DFT results

Task: estimate the hybrid DFT (HSE06) result for NbSbO4 (space group Pna21).
Answer: calculated electronic band gap 3.70 eV
When it is measured, the band gap is 3.1 eV (powder, diffuse reflectance).

Q: What does DFT (r2SCAN) give for InZnP (space group R3̄m, #166)?
A: The average QTAIM charge of Zn is 0.63 e, the average QTAIM charge of In is 0.46 e and the average QTAIM charge of P is -1.09 e.

Q: What does DFT (PBEsol) give for Ag2InGaSeTe3 (space group P1) (at 6 GPa) (remark: doubtful: this method may have relaxed the cell to another structure than the given one; without LO-TO splitting)?
A: The highest phonon wavenumber at q = 0 (without LO–TO splitting) is 260 cm-1.

Q: What does r2SCAN+U give for BaFe4Sb2O12 (space group I4/m)?
A: The hull distance is 11 meV atom⁻¹, the theoretical density is 5.55 g/cm³ and the formation energy E_f calculated with spin–orbit coupling (SOC) is -1.910 eV atom⁻¹.

Q: What does r2SCAN shifted to the HSE06 gap give for AuNaRb₂F₆ (space group I4/m, #87)?
A: The long-wavelength index of refraction is 1.54, the ε∞ is 2.37, the index of refraction n for 589 nm light is 1.56, the optical anisotropy Δn in the long-wavelength limit is 0.111, the Δn at 589 nm is 0.120 and the Vd is 36.

Q: What does DFT (r2SCAN) give for Zr7SnO16 (space group P1)?
A: The shear modulus G is 93 GPa and the Young's modulus (Y) is 233 GPa.

Q: What does DFT (r2SCAN) give for CoScSb (space group P6₃mc, #186)?
A: The V/N is 18.2 Å³ per atom.

Q: What does DFT (r2SCAN) give for ZrCuF₆ (space group I4/mmm, #139)?
A: The m*_DOS (electrons) is 3.1 mₑ, the conduction band effective density of states Nc at 300 K is 1.3e+20 cm⁻³, the ΔE to next CB (same spin) is 3.68 eV, the energy distance to the bottom of the conduction band of opposite spin is 3.76 eV, the mh* is 2.7 mₑ and the hole DOS effective mass is 6.1 mₑ.